[HSE06] TlCdCrF6 (Imma): sizes of the largest moments within atomic spheres (Cr) = 2.41 μB
[HSE06] KMoH2Br8 (P-1, no. 2): sizes of the largest moments within atomic spheres (Mo) = 0.81 μB
[HSE06] Cs3Cu2CdCl9 (P-3m1): sizes of the largest moments within atomic spheres (Cu) = 0.69 μB
[HSE06] LaMo2O6 (P21, no. 4): sizes of the largest moments within atomic spheres (Mo) = 1.02 μB
[HSE06] FeGeSbO6 (P-31c, no. 163): sizes of the largest moments within atomic spheres (Fe) = 4.15 μB
[HSE06] Ba3CoNb2O9 (P-3m1): sizes of the largest moments within atomic spheres (Co) = 2.66 μB; vs lab value: ordered moment 1.02 μB (for Co, 0.244 K, neutron powder diffraction)
[HSE06] Bi7Fe3Ti3O21 (Cm, no. 8): sizes of the largest moments within atomic spheres (Fe) = 3.92 μB, sizes of the largest moments within atomic spheres (O) = 0.11 μB
[HSE06] RbAg2F5 (C2/c): sizes of the largest moments within atomic spheres (Ag) = 0.59 μB, sizes of the largest moments within atomic spheres (F) = 0.10 μB
[HSE06] Cu3CdTi4O12 (Im-3, no. 204): sizes of the largest moments within atomic spheres (Cu) = 0.73 μB
[HSE06] YCoAs2 (P4/nmm): sizes of the largest moments within atomic spheres (Co) = 1.65 μB
[HSE06] Ni2O(BO3) (Pnma, no. 62): sizes of the largest moments within atomic spheres (Ni) = 1.66 μB, sizes of the largest moments within atomic spheres (O) = 0.23 μB
[HSE06] C28H28CuN2O8 (P-1, no. 2): sizes of the largest moments within atomic spheres (Cu) = 0.74 μB
[HSE06] Ag6CuF8 (C2/m): sizes of the largest moments within atomic spheres (Cu) = 0.81 μB
[HSE06] Y2NiGe2 (C2/m, no. 12): sizes of the largest moments within atomic spheres (Y) = 0.14 μB
[HSE06] Lu2NiTiO6 (R-3, no. 148): sizes of the largest moments within atomic spheres (Ni) = 1.71 μB
[HSE06] Ba2AlMoO6 (C2/m, no. 12): sizes of the largest moments within atomic spheres (Mo) = 0.54 μB